Laboratory data

- Ta2B (CuAl2 type, I4/mcm, 12 atoms per cell, composition also given as Ta2.4B): volume of the unit cell (experimental) 162.5 Å³, or 13.54 Å³ per atom
- Sr2CuF6 (P-4b2, Z = 4, diffraction): volume of the unit cell (experimental) 536.6 Å³, or 14.91 Å³ per atom